- ZnSn2As3 (Cc): r²SCAN+rVV10 mean atoms-in-molecules (AIM) charge on Zn 0.57 e, mean atoms-in-molecules (AIM) charge on Sn 0.73 e, mean atoms-in-molecules (AIM) charge on As -0.68 e
- FeCo2Al3 (P4/mmm): DFT (r2SCAN) largest spin magnetic moment in an atom-centered sphere 2.07 μB
- SrInN (P4/nmm): DFT (r2SCAN) formation enthalpy -0.61 eV per atom
- NbRh3 (Pm-3m): DFT (r2SCAN) ZPE-induced relative change in equilibrium volume 0.31 % of volume, equilibrium volume at 300 K 14.56 Å³/atom, theoretical density at a temperature of 300 K 11.45 g/cm³, static bulk modulus 273 GPa, bulk modulus at 0 K 269 GPa, bulk modulus at 300 K 264 GPa [measured: volume 14.34 Å³/atom (diffraction)]
- HgCd3S4 (P-43m): DFT (r2SCAN) (∂E_g/∂T)_V at 300 K -0.20 meV/K, electron-phonon zero-point renormalization of the band gap (fixed lattice) -74 meV, constant-volume vibrational band-gap renormalisation at 300 K -110 meV
- Mg3Cd3SeSTe4 (Cm), 1/1 superlattice: PET-OMat-S (machine-learned potential) formation enthalpy -0.77 eV per atom
- Ho5Co2Bi (I4/mcm): DFT (r2SCAN) Co spin moment magnitude (with SOC, without 4f moments) 1.04 μB
- BaSrMg2F8 (I-4), n-type carriers: HSE06 + SOC (PF/τ)_max (300 K) 3.0 ×10¹⁰ W/(m K² s), (PF/τ)_max (600 K) 8.5 ×10¹⁰ W/(m K² s), (PF/τ)_max (900 K) 15 ×10¹⁰ W/(m K² s)
- V6GaSb (Pm-3): r²SCAN + SOC spin part of the magnetisation 0.12 T
- MgPb2S3 (Immm): MACE-MPA-0 (machine-learned potential) (remark: without LO-TO splitting) highest-frequency Γ mode without LO–TO splitting 229 1/cm
- R-3m Y2C(0001) on R3m InGaZnO4(11-20): r²SCAN+rVV10 shortest nearest-neighbor distance across the interface 2.12 Å, interface dipole potential 0.0984 eV
- RbGdMgTe3 (Cmcm): r²SCAN+rVV10 hole effective mass along a 0.29 mₑ, effective hole mass parallel to b 1.9 mₑ, effective hole mass along the crystallographic c axis 2.3 mₑ